Simulation summary

rock salt NbC in #225 (compare: mixture) was studied in DFT-PBEsol, where its volume calculated with the PBEsol functional equals 11.01 Å3/atom and its E$_f$ (PBEsol) equals -0.619 eV/atom. In experiments on NbC (Fm-3m), the volume is 11.16 Å³/atom (diffraction) and the formation enthalpy is -140.7 kJ/mol (298 K).